Calculated properties

PBEsol+DMFT gives Au2CoSn in F-43m an electronic specific-heat coefficient γ of 29.472 mJ/(mol K²).
PBEsol+DMFT predicts that HfPtCo2Ni2 in P-4m2 (2 + 2 superlattice) has an electronic specific-heat coefficient γ of 41.262 mJ/(mol K²).
PBEsol+DMFT predicts that VRu3 in Pm-3m has an electronic specific-heat coefficient γ of 12.468 mJ/(mol K²).
PBEsol+DMFT gives Y3Pd2Mg in P4/mmm an electronic specific-heat coefficient γ of 10.188 mJ/(mol K²).
PBEsol+DMFT gives VPd2Cu in P4/mmm an electronic specific-heat coefficient γ of 12.760 mJ/(mol K²).
PBEsol+DMFT gives Pd2P in Fm-3m (on the lattice of Cu2P) an electronic specific-heat coefficient γ of 3.843 mJ/(mol K²).
PBEsol+DMFT predicts that L10 VPt has an electronic specific-heat coefficient γ of 4.646 mJ/(mol K²).
PBEsol+DMFT gives Co5Pb in Cmmm an electronic specific-heat coefficient γ of 98.88 mJ/(mol K²).
PBEsol+DMFT predicts that TiAg in R-3m has an electronic specific-heat coefficient γ of 9.270 mJ/(mol K²).
PBEsol+DMFT predicts that CrFe in Pmma has an electronic specific-heat coefficient γ of 12.224 mJ/(mol K²).
PBEsol+DMFT gives C4H12Br4CuN2 in C2/c (at 9 GPa) an electronic specific-heat coefficient γ of 23.28 mJ/(mol K²).
PBEsol+DMFT predicts that Ti3Fe in Immm has an electronic specific-heat coefficient γ of 14.196 mJ/(mol K²).
PBEsol+DMFT gives the (100) surface of CoNi4 in C2/m (7.1 Å film) an electronic specific-heat coefficient γ of 135.80 mJ/(mol K²).
PBEsol+DMFT gives NbSn3S2Se6 in P2/m an electronic specific-heat coefficient γ of 5.75 mJ/(mol K²).
PBEsol+DMFT predicts that the (0001) surface of Co3PtNi3 in P63/m (10.2 Å film) has an electronic specific-heat coefficient γ of 197.26 mJ/(mol K²).
PBEsol+DMFT predicts that hexagonal molybdenum monophosphide (MoP) has an electronic specific-heat coefficient γ of 2.004 mJ/(mol K²). As measured, it has a Sommerfeld coefficient of 2.38 mJ/(mol K²) (from the heat capacity, on a single crystal).